* Al2GaPAs2 (I-4m2), +2.4% biaxial strain in the (001) plane: DD-RSH-CAM calculated band-gap energy 1.87 eV
* NbHf3C2Si2 (P-3m1), P-3m1 order with 17% unlike pairs: r2SCAN calculated band-gap energy 0.00 eV
* YCeH2Br4 (P-6m2): r2SCAN+rVV10 calculated band-gap energy 0.93 eV
* Fe3O16P2 (C2/m): r2SCAN+U calculated band-gap energy 0.00 eV
* Ni2YbAs2 (I4/mmm): HSE06 calculated band-gap energy 0.00 eV
* NiRh (P4/mmm): PBEsol calculated band-gap energy 0.00 eV
* PdAgBr3 (P-1): r2SCAN+rVV10 calculated band-gap energy 1.20 eV
* tetragonal KN3: HSE06 calculated band-gap energy 5.53 eV
* GaTiAg2O4 (C2/m): HSE06 calculated band-gap energy 0.00 eV
* Na5PuO6 (C2/m): HSE06 calculated band-gap energy 3.39 eV
* CaP (P-62m): GW (G0W0@r2SCAN) calculated band-gap energy 1.45 eV
* SrPtPoO6 (P312), (11-20) surface, 8.1 Å film: HISS calculated band-gap energy 1.62 eV
* Co12Sc2B7 (P-6): r2SCAN calculated band-gap energy 0.00 eV
* SiSe (Pmna): HSE06 calculated band-gap energy 1.10 eV
* HfMgN2 (R-3m), at 10 GPa: SCAN0 calculated band-gap energy 3.16 eV
* TiZrTe (Pnma): HSE06 calculated band-gap energy 0.00 eV
* Ir3Co3Cr2 (Fmmm), +2.25% uniaxial strain along [100], other dimensions held: SOGGA (remark: doubtful) calculated band-gap energy 0.00 eV
* InGaAl4N3P3 (Cm): HSE06 calculated band-gap energy 1.06 eV
* SnIn4Se4 (Pa-3): HSE06 calculated band-gap energy 1.62 eV [experiment: band gap = 1.6 eV (powder, diffuse reflectance UV-visible spectroscopy)]
* Mo5Ti2Ta (I4/mmm): LDA calculated band-gap energy 0.00 eV
* HgGaCl4 (P-1), +2.4% uniaxial strain along [100]: HSE06+D3 calculated band-gap energy 3.96 eV
* MoTi2N4 (Amm2): r2SCAN calculated band-gap energy 0.00 eV
* Zn2HgSnS4 (I-42m): HSE06 calculated band-gap energy 1.90 eV
* double perovskite ReDyBa2O6: HSE06 (remark: 4f levels left out) calculated band-gap energy 0.74 eV
* Ba7Pt2Au2In (I4/mmm): r2SCAN calculated band-gap energy 0.00 eV
* BiMgRaH (P3m1): HSE06 calculated band-gap energy 2.00 eV
* MnCaGe (P4/nmm): r2SCAN calculated band-gap energy 0.25 eV
* Ga3RhNi2Ti3 (P-62m): r2SCAN calculated band-gap energy 0.00 eV
* ZrS2 (Fd-3m): GFN1-xTB (tight binding) calculated band-gap energy 0.80 eV [experiment: ZrS2 (phase not stated): band gap = 1.68 eV (indirect)]
* In2ZnY2 (Amm2): r2SCAN calculated band-gap energy 0.00 eV
* SnZnCa2 (Fm-3m): PBEsol calculated band-gap energy 0.00 eV
* CdEuGeSe4 (Ama2), on the r2SCAN+rVV10 structure: r2SCANh calculated band-gap energy 0.92 eV [experiment: band gap = 2.25 eV (orthorhombic)]